Simulation summary

B2NiV (#62) | r²SCAN | energy above the convex hull: 83 meV per atom | cohesive energy (E_coh): 5.98 eV/atom | N(EF): 0.38 per eV per atom | unrenormalised electronic heat capacity coefficient: 3.56 mJ/(mol K²) | theoretical density: 6.37 g/cc
Cr3SnN (P-4m2) | r²SCAN | energy above the convex hull: 103 meV per atom | cohesive energy (E_coh): 3.94 eV/atom | N(EF): 0.55 per eV per atom | unrenormalised electronic heat capacity coefficient: 6.55 mJ/(mol K²) | theoretical density: 6.92 g/cc | formation energy with SOC: -0.242 eV/atom
Li2CoW2O8 (P-1) | r²SCAN+U | Cv (T = 50 K): 30 J/(mol K) | Cv (T = 100 K): 88 J/(mol K) | Cv (T = 200 K): 186 J/(mol K) | Cv (T = 298 K): 238 J/(mol K) | Cv (T = 600 K): 296 J/(mol K) | Cv (T = 1000 K): 313 J/(mol K)
La2NiGa6 (Fm-3m), (111) surface, 10.2 Å film | PBEsol+DMFT | electronic specific-heat coefficient γ: 11.817 mJ/(mol K²)
Hg2Se2U (#12) | r²SCAN+rVV10 | energy above the convex hull: 95 meV per atom | cohesive energy (E_coh): 3.39 eV/atom | N(EF): 0.41 per eV per atom | unrenormalised electronic heat capacity coefficient: 4.80 mJ/(mol K²) | theoretical density: 9.37 g/cc | formation energy with SOC: -0.797 eV/atom
IrPSe (#29) | r²SCAN | Cv (T = 50 K): 10.2 J/(mol K) | Cv (T = 100 K): 32.1 J/(mol K) | Cv (T = 200 K): 56.1 J/(mol K) | Cv (T = 298 K): 65.1 J/(mol K) | Cv (T = 600 K): 72.3 J/(mol K) | Cv (T = 1000 K): 73.8 J/(mol K)
SiTe4Y5 (#87) | r²SCAN+rVV10 | energy above the convex hull: 17 meV per atom | cohesive energy (E_coh): 5.16 eV/atom | N(EF): 0.48 per eV per atom | unrenormalised electronic heat capacity coefficient: 11.2 mJ/(mol K²) | theoretical density: 5.78 g/cc | formation energy with SOC: -1.498 eV/atom
Al2CoFe (#139) | r²SCAN | energy above the convex hull: 25 meV per atom | cohesive energy (E_coh): 4.51 eV/atom | N(EF): 0.22 per eV per atom | unrenormalised electronic heat capacity coefficient: 2.04 mJ/(mol K²) | theoretical density: 5.88 g/cc
C3NbSi2 (#119) | PET-OMAD-S (machine-learned potential) | wavenumber of the lowest-lying optical phonon at the Brillouin zone centre (negative if imaginary): 173.4 cm^-1 | mean linear expansion coefficient α at room temperature: 1.163 ×10⁻⁶ K⁻¹ | Gruneisen gamma at room temperature: 0.305 | constant-pressure heat capacity at room temperature: 96.66 J/(mol K) | entropy (298.15 K): 84.18 J/(mol K)
Au2Ni2Y5 (#64) | r²SCAN | energy above the convex hull: 58 meV per atom | cohesive energy (E_coh): 4.64 eV/atom | N(EF): 0.68 per eV per atom | unrenormalised electronic heat capacity coefficient: 14.40 mJ/(mol K²) | theoretical density: 7.59 g/cc | formation energy with SOC: -0.574 eV/atom
Ge2In6Pd (#189) | r²SCAN | energy above the convex hull: 104 meV per atom | cohesive energy (E_coh): 2.98 eV/atom | N(EF): 0.42 per eV per atom | unrenormalised electronic heat capacity coefficient: 8.91 mJ/(mol K²) | theoretical density: 7.66 g/cc
Cu14GaSi (#38) | r²SCAN | energy above the convex hull: 42 meV per atom | cohesive energy (E_coh): 3.89 eV/atom | N(EF): 0.32 per eV per atom | unrenormalised electronic heat capacity coefficient: 11.8 mJ/(mol K²) | theoretical density: 8.76 g/cc
MgNi2Ta (#123) | PET-OMAD-S (machine-learned potential) | wavenumber of the lowest-lying optical phonon at the Brillouin zone centre (negative if imaginary): 146.8 cm^-1 | mean linear expansion coefficient α at room temperature: 8.997 ×10⁻⁶ K⁻¹ | Gruneisen gamma at room temperature: 1.039 | constant-pressure heat capacity at room temperature: 95.04 J/(mol K) | entropy (298.15 K): 134.12 J/(mol K)
CCoSi2VY2 (#8) | r²SCAN | energy above the convex hull: 63 meV per atom | cohesive energy (E_coh): 5.63 eV/atom | N(EF): 0.46 per eV per atom | unrenormalised electronic heat capacity coefficient: 7.63 mJ/(mol K²) | theoretical density: 5.25 g/cc
MgO5Ti2 (#15) | a learned potential, harmonic, on a structure that the potential relaxed and DFT didn't | upper edge divided by lower edge of the lowest-frequency gap in the phonon spectrum computed with a machine-learning force field (1 without a gap): 1 | vibrational zero-point energy calculated with a machine learning force field: 75.8 meV per atom | vibrational contribution to the entropy at T = 298 K (ML potential): 120.0 J/(mol K); vs experiment: MgO5Ti2 (Cmcm): standard entropy = 127.3 J/(mol K) (298 K)
Pd5Ag2As (I4/mmm) | PBEsol+DMFT | electronic specific-heat coefficient γ: 9.648 mJ/(mol K²)
Ba2AlTaO6 (Fm-3m) | r²SCAN | mean linear expansion coefficient α at room temperature: 8.232 ×10⁻⁶ K⁻¹ | Gruneisen gamma at room temperature: 1.717 | constant-pressure heat capacity at room temperature: 199.3 J/(mol K) | entropy (298.15 K): 199.4 J/(mol K)
L12 CrPt3 | r²SCAN | energy above the convex hull: 0.0 meV per atom | cohesive energy (E_coh): 5.47 eV/atom | N(EF): 1.24 per eV per atom | unrenormalised electronic heat capacity coefficient: 11.72 mJ/(mol K²) | theoretical density: 17.85 g/cc | formation energy with SOC: -0.320 eV/atom
HfTiZr7 (#187) | PBEsol+DMFT | electronic specific-heat coefficient γ: 18.873 mJ/(mol K²)
ordered Sn0.75Ge0.25O2 (#71) | r²SCAN, quasi-harmonic to first order, at constant pressure, with the electrons' part, if any | heat capacity at constant pressure at room temperature (r2SCAN): 54.9 J/(mol K)
W3FeB3 (Cmcm) | r²SCAN | energy above the convex hull: 5 meV per atom | cohesive energy (E_coh): 7.11 eV/atom | N(EF): 0.37 per eV per atom | unrenormalised electronic heat capacity coefficient: 6.02 mJ/(mol K²) | theoretical density: 14.69 g/cc | formation energy with SOC: -0.358 eV/atom
diamond cubic Sn | r²SCAN | Cv (T = 50 K): 11.2 J/(mol K) | Cv (T = 100 K): 18.9 J/(mol K) | Cv (T = 200 K): 23.1 J/(mol K) | Cv (T = 298 K): 24.1 J/(mol K) | Cv (T = 600 K): 24.7 J/(mol K) | Cv (T = 1000 K): 24.9 J/(mol K); vs experiment: heat capacity = 25.8 J/(mol K) (298.15 K, evaluated compilation)
TiCu2Al2 (I4/mmm) | PBEsol+DMFT | electronic specific-heat coefficient γ: 11.225 mJ/(mol K²)
C3TaV5 (#12) | r²SCAN | energy above the convex hull: 109 meV per atom | cohesive energy (E_coh): 6.50 eV/atom | N(EF): 0.65 per eV per atom | unrenormalised electronic heat capacity coefficient: 13.68 mJ/(mol K²) | theoretical density: 7.52 g/cc | formation energy with SOC: -0.485 eV/atom
Zr3PtPd2Zn3 (P-62m), (10-10) surface, 6.2 Å film | PBEsol+DMFT | electronic specific-heat coefficient γ: 28.890 mJ/(mol K²)
LiMgPdSn-type AlCoFeTi | PET-OMAD-S (machine-learned potential) | wavenumber of the lowest-lying optical phonon at the Brillouin zone centre (negative if imaginary): 271.0 cm^-1 | mean linear expansion coefficient α at room temperature: 8.219 ×10⁻⁶ K⁻¹ | Gruneisen gamma at room temperature: 1.544 | constant-pressure heat capacity at room temperature: 87.84 J/(mol K) | entropy (298.15 K): 86.48 J/(mol K)
MnNi3Zr2 (#194) | r²SCAN | energy above the convex hull: 47 meV per atom | cohesive energy (E_coh): 5.12 eV/atom | N(EF): 0.89 per eV per atom | unrenormalised electronic heat capacity coefficient: 12.60 mJ/(mol K²) | theoretical density: 7.94 g/cc
NbZn6Zr (#123) | PBEsol+DMFT | electronic specific-heat coefficient γ: 9.824 mJ/(mol K²)
Ni3Sn alloyed with In at 3 of 6 Sn positions | r²SCAN | volume change vs. the unreacted elements: -13.9 % | formation energy: -0.110 eV/atom | formation energy relative to competing phases: 0.029 eV/atom
Pd5PbP (P4/mmm) | r²SCAN | energy above the convex hull: 0.0 meV per atom | cohesive energy (E_coh): 4.26 eV/atom | N(EF): 0.37 per eV per atom | unrenormalised electronic heat capacity coefficient: 6.09 mJ/(mol K²) | theoretical density: 11.34 g/cc | formation energy with SOC: -0.428 eV/atom
Ca2Pd6P3 (P-62m) | r²SCAN, harmonic, at constant volume | molar heat capacity at constant volume at 298 K (harmonic, r²SCAN): 255 J/(mol K)
HfSe6Ti2 (#12), -2.4% biaxial strain in (001), no Poisson relaxation | PBEsol+DMFT | electronic specific-heat coefficient γ: 1.872 mJ/(mol K²)